compound, symmetry, system, method, remark, calculated E_gap [eV], measured
hexagonal InFeO3, -, at 12 GPa, DFT-PBEsol, not the ground state, 0.0, -
TiIrRhIn, I-4m2, -0.5% biaxial strain in the (001) plane, SCAN+rVV10, -, 0.0, -
Rb2PbCl6, Fm-3m, -, r²SCAN+rVV10, -, 1.5, -
Ca8Mg2Ni, C2/m, -, DFT-r2SCAN, -, 0.0, -
MgY2Co2, Immm, at 1.5 GPa, DFT (LDA), -, 0.0, -
Sb3Te4, R-3m, on the lattice of Sb3Se4, r²SCAN+D4, -, 0.0, -
Ca3Mg2WSi2O12, I41/acd, -, DFT-HSE06, -, 4.2, -
YAu2Al3, P6/mmm, -, DFT-r2SCAN, -, 0.0, -
Al3NAs2, P3m1, -, DFT-HSE06, -, 0.0, -
rhombohedral antimony tritelluride, -, -, revPBE, it relaxed far from the starting structure, 0.6, "band gap 0.26 eV (rhombohedral tetradymite-type, 4.2 K, tunnelling spectroscopy)"
Zr3TiN4O2, Cm, -, DFT-HSE06, -, 2.4, -
ordered Cs1.5Rb0.5Sn2BiSb, Cm, 1 + 1 superlattice, B1WC, "doubtful: the step to a band edge, which was taken from another method's bands, may not hold here", 0.5, -
Sr2CaYTe4, P2/m, -, r²SCAN+rVV10, -, 0.0, -
Na2CdBr4, Cmmm, -, DFT-HSE06, -, 4.4, -
He2CaZrF6, Fm-3m, -, DFT-r2SCAN, -, 7.7, -
BaYGaS4, P21/m, -, DFT-HSE06, -, 2.6, -
ZrTeSe2, P2_1/m, -, DFT-HSE06, -, 0.3, -
lanthanum orthovanadate (LaVO4), P2_1/c, -, r²SCANh, -, 4.9, "band gap 3.5 eV (monoclinic monazite, powder)"
K7SrGd2B15O30, R32, -, DFT-r2SCAN, -, 4.8, -
HfTiWPd, P4mm, -, DFT-HSE06, -, 0.0, -
β-Y2Si2O7, C2/m, "+2% biaxial strain in the (001) plane, other dimensions held", DFT-HSE06, -, 6.3, -
Ge2Si, P3m1, -, DFT-HSE06, -, 1.1, -
HgOsCl6, C2/c, -, DFT-HSE06, -, 1.9, -
β-strontium carbodiimide, -, -, GW (G₀W₀@r²SCAN), -, 5.5, -